First-principles data

Calculations on cubic calcium cadmium fluoride CaCd3F8 (space group Pm-3m, No. 221) with LDA yield a volume of 12 Å³/atom. With r2SCAN+U, we obtain for orthorhombic BaFe3(PO4)3 (space group Imma, No. 74) a mean Bader basin volume (Ba) of 24.5 Å³, a mean Bader basin volume (Fe) of 9.0 Å³, a mean Bader basin volume (P) of 2.8 Å³ and a mean Bader basin volume (O) of 14.5 Å³. Calculations on P-vacancy-assisted migration of P-site S in gallium phosphide GaP (-2 charge state) with HSE (remark: this method missed its lab check) yield a migration barrier (in all three dimensions) of 3.00 eV. With r2SCAN+rVV10, we obtain for a randomly substituted solid solution of Hf0.051W0.949S2 (space group R3m, No. 160) (remark: The semilocal gap was 0.12 eV narrower at other k-points than at the end members' valleys, so the gap is too wide by about that) a volume of 18 Å³/atom. With r²SCAN, we obtain for orthorhombic zirconium cobalt nitride Zr4CoN2 (space group Cmcm, No. 63) a bulk modulus of 178 GPa. Calculations on tetragonal titanium silicide Ti5Si3 (space group I4/mcm, No. 140) with r²SCAN yield a log moment slope with log volume of 3.09 and a hydrostatic bulk modulus of 139 GPa. In experiments on Ti5Si3 (P63/mcm), the bulk modulus is 140 GPa (single crystal, Hill average of elastic constants measured by resonance). Calculations on AlB2-type VB2 (space group P6/mmm) (-1.5% uniaxial strain along [0001]) with HSE yield a density of states within about 0.2 eV of the Fermi level of 0.298 states/eV per atom, a mean Fermi velocity of 6.296 10⁵ m/s, an energy relative to the unstrained cell of 3.012 meV/atom and a uniaxial stress, positive in tension of -8.448 GPa. With GGA-PBEsol, we obtain for MoZn6 (space group Fm-3m) a lattice constant a of 7.586 Å, a density of 7.429 g/cm³ and a mean distance to the nearest neighbour of 2.682 Å. Calculations on rhombohedral ScMo2Fe9 intermetallic (space group R-3m, No. 166) with r2SCAN + SOC yield an orbital moments (spins along c, Sc) of -0.003 μB and an orbital moments (spins along a, Sc) of -0.002 μB. Calculations on non-crystalline 61.3HfO2·15.6Sc2O3·12.7SiO2·10.4ZrO2 with r2SCAN with HSE06's shift (remark: a learned potential made the glass) yield a calculated Tauc gap of 5.453 eV and a refractive index at 633 nm of 2.032. Calculations on monoclinic MgPd3Sn intermetallic (space group C2/c, No. 15) with r²SCAN yield a states at the Fermi level of 0.31 per eV per atom. With HSE, we obtain for the B_Si-C_i complex in Si a transition level above valence band (+1/0) of 0.15 eV, a transition level below conduction band (+1/0) of 1.00 eV, a transition level above valence band (0/-1) of 1.13 eV and a transition level below conduction band (0/-1) of 0.01 eV.